First-principles data

1. BeCo2Fe in Fm-3m: PBEsol maximum local magnetic moment 2.40 μ_B, saturation magnetization 1.29 T, magnitude of the spin polarisation P at the Fermi energy 10 %, magnetic energy difference ΔE = E_other − E_FM (lowest-energy other order) 107 meV per magnetic atom
2. InSCl in Pmmn: r²SCAN+rVV10 D_calc 4.23 g/cm^3, cohesive energy 3.41 eV per atom
3. Li3AsSe4 in I-42m: r²SCAN, of the electrons alone, at long wavelengths refractive index 2.267, linear birefringence 0.138
4. FeLiSi in P21/m: r²SCAN+rVV10 D_calc 3.76 g/cm^3, cohesive energy 3.92 eV per atom, DOS at the Fermi level 0.429 per eV per atom
5. LuRh3B2 in P6/mmm: r²SCAN+rVV10 D_calc 10.96 g/cm^3, cohesive energy 6.54 eV per atom, DOS at the Fermi level 0.354 per eV per atom
6. ordered K0.5Na0.5HgCl3 in Pmn21: HSE06 calculated minimum vertical gap between the valence and conduction bands 3.93 eV
7. MoZnBa2O6 in Fm-3m: PBEsol frequency of the lowest Γ-point optical mode (negative values denote imaginary frequencies) 105.5 cm⁻¹, lattice thermal conductivity at 300 K, averaged over x, y and z 3.779 W/mK, average lattice thermal conductivity of the isotopically pure crystal at 300 K 3.812 W/mK
8. diamond-cubic germanium: PBE V/N 23.8 Å³/atom [observed: volume 22.64 Å³/atom (298 K, diffraction)]